[HSE06] oldhamite (CaS), (110) surface plane, outermost layer a half-occupied layer of CaS, subsurface CaS, from the bulk band edges: valence band maximum below the vacuum level = 5.45 eV
[r2SCAN] Mg2Pt6B (Fm-3m): shear modulus = 63.6 GPa, Young's modulus E = 173 GPa, transverse contraction ratio = 0.36, crystal density = 15.5 g/cm3, bulk modulus under hydrostatic loading = 204 GPa, Ranganathan–Ostoja-Starzewski anisotropy index = 0.00
[r2SCAN] SrCaAgF5 (Pmmn): crystal density = 4.71 g/cm3, energy relative to competing phases = 25 meV atom⁻¹, cohesive energy = 4.84 eV atom⁻¹
[MACE-MPA-0 (machine-learned potential)] HfCrCN (P3m1) (remark: not the ground state): E_form = -0.38 eV atom⁻¹
[r2SCAN] MoCrRh4 (Amm2): maximum local spin magnetic moment μ_spin within a sphere = 2.62 Bohr magnetons
[r²SCAN+U] TlMnScF6 (P312): on-site magnetic moment m_Mn = 4.28 Bohr magnetons
[HSE06] hexagonal Y2O3 (P-3m1): atomic volume = 13.4 Å^3/atom [expt.: Y2O3 (Ia-3): volume = 15.07 Å³/atom (298 K, diffraction)]
[HSE06] RbLiZrBr6 (P-31c): theoretical energy band gap = 4.11 eV
[SOGGA] In3V2NiSe6 (P-62m): net magnetization = 0.20 Bohr magnetons per atom
[r2SCAN] Hf2ZrNi2Pd2P4 (Pm): reflectivity for light of wavelength 450 nm = 46 %, reflectivity for light of wavelength 550 nm = 48 %, reflectivity for light of wavelength 633 nm = 51 %, reflectivity for light of wavelength 650 nm = 51 %
[r²SCAN+D4] hexagonal Laves phase ZrAl2: cell parameter a = 5.270 angstrom, lattice constant c = 8.707 angstrom [expt.: a = 5.282, c = 8.748 Å (Zn2Mg type)]
[HSE06+SOC] MoSeS (P-3m1): undoped conductivity σ along lattice vector a divided by scattering time τ at 900 K = 0.0060 ×10¹⁸ per Ω m s, σcc/τ at zero doping and T = 900 K = 0.0020 ×10¹⁸ per Ω m s